## Zr4NiGe [I422]
r²SCAN results
energy above hull: 46 meV/atom
cohesive energy: 5.72 eV/atom
states at Fermi level: 1.03 per eV per atom
unenhanced Sommerfeld coefficient: 14.58 mJ/(mol K²)
density: 7.13 g/cm³

## Sc₄Pd₂CuAu [R3̄m]
r²SCAN results
energy above hull: 11 meV/atom
cohesive energy: 4.68 eV/atom
states at Fermi level: 0.69 per eV per atom
unenhanced Sommerfeld coefficient: 12.96 mJ/(mol K²)
density: 7.51 g/cm³
formation energy with spin-orbit coupling: -0.742 eV/atom

## M-type LuTaO₄
r²SCAN results
volume at 300 K: 11.95 Å³/atom
density at 300 K: 9.72 g/cm³
static bulk modulus: 172 GPa
bulk modulus at 0 K: 168 GPa
bulk modulus at 300 K: 164 GPa
heat capacity at constant pressure at 300 K: 115.2 J/(mol K)
measured: LuTaO4 (P2/c): volume 11.92 Å³/atom (diffraction); LuTaO4 (phase not stated): density 9.75 g/cm³

## ZnInGaO4 [R3m]
r²SCAN results
isochoric heat capacity (50 K): 19.6 J/(mol K)
isochoric heat capacity (100 K): 53.9 J/(mol K)
isochoric heat capacity (200 K): 107.1 J/(mol K)
isochoric heat capacity (298 K): 135.8 J/(mol K)
isochoric heat capacity (600 K): 163.1 J/(mol K)
isochoric heat capacity (1000 K): 170.1 J/(mol K)

## Mo₃FeNiN [P2₁3]
r²SCAN results
energy above hull: 20 meV/atom
cohesive energy: 5.38 eV/atom
states at Fermi level: 0.49 per eV per atom
unenhanced Sommerfeld coefficient: 6.90 mJ/(mol K²)
density: 9.33 g/cm³

## NbNi₆Ge₆ [P6/mmm]
PBEsol+DMFT results
electronic heat capacity coefficient γ: 22.97 mJ/(mol K²)

## Ti₃V₃Sn₂ [Pmm2]
r²SCAN results
energy above hull: 91 meV/atom
cohesive energy: 4.56 eV/atom
states at Fermi level: 0.84 per eV per atom
unenhanced Sommerfeld coefficient: 15.92 mJ/(mol K²)
density: 6.54 g/cm³
formation energy with spin-orbit coupling: -0.235 eV/atom

## CuGa₂ with 3/7 substitution of Cu atoms by Zn and 7/14 substitution of Ga atoms by Al
r²SCAN results
remark: it fails the test of stability
volume change on forming from the elements: 0.0671 %
heat of formation: -0.0294 eV/atom
energy above competing phases: 0.062 eV/atom

## Y5Fe2 [C2/c]
r²SCAN results
energy above hull: 164 meV/atom
cohesive energy: 4.12 eV/atom
states at Fermi level: 1.11 per eV per atom
unenhanced Sommerfeld coefficient: 18.34 mJ/(mol K²)
density: 4.93 g/cm³

## Ca₂Ir₄PtB₄ [Fmmm]
r²SCAN results
energy above hull: 9 meV/atom
cohesive energy: 6.47 eV/atom
states at Fermi level: 0.08 per eV per atom
unenhanced Sommerfeld coefficient: 2.2 mJ/(mol K²)
density: 11.76 g/cm³
formation energy with spin-orbit coupling: -0.714 eV/atom

## RuWO₅ [C2/c]
PBEsol+DMFT results
electronic heat capacity coefficient γ: 1.337 mJ/(mol K²)

## tetragonal spinel Cu₂GeO₄
r²SCAN results
isochoric heat capacity (50 K): 19.6 J/(mol K)
isochoric heat capacity (100 K): 55.3 J/(mol K)
isochoric heat capacity (200 K): 104.3 J/(mol K)
isochoric heat capacity (298 K): 131.6 J/(mol K)
isochoric heat capacity (600 K): 161.0 J/(mol K)
isochoric heat capacity (1000 K): 169.4 J/(mol K)

## K₃PdH₅ [P4/mbm]
r²SCAN results
vibrational entropy (50 K): 33.3 J/(mol K)
vibrational entropy (100 K): 84.6 J/(mol K)
vibrational entropy (200 K): 158.4 J/(mol K)
vibrational entropy (298 K): 211.5 J/(mol K)
vibrational entropy (600 K): 327.6 J/(mol K)
vibrational entropy (1000 K): 426.6 J/(mol K)

## WVTe4 [R3m]
PBEsol+DMFT results
electronic heat capacity coefficient γ: 19.968 mJ/(mol K²)

## Y(ClO₄)₃ [P6₃/m]
r²SCAN results
isochoric heat capacity (50 K): 64 J/(mol K)
isochoric heat capacity (100 K): 128 J/(mol K)
isochoric heat capacity (200 K): 202 J/(mol K)
isochoric heat capacity (298 K): 253 J/(mol K)
isochoric heat capacity (600 K): 338 J/(mol K)
isochoric heat capacity (1000 K): 373 J/(mol K)

## Y₆Fe₃Ni [Cm], double counting: fixed, bands: r2scan, kelvin: 600
r2SCAN+DMFT at 600 K with a fixed double counting results
magnetic ions' share of the states at the poorer edge of the gap by DMFT, taken as 0 if there is no gap or a wide band sets it: 0.00 %
electronic heat capacity coefficient by DMFT: 74 mJ/(mol K²)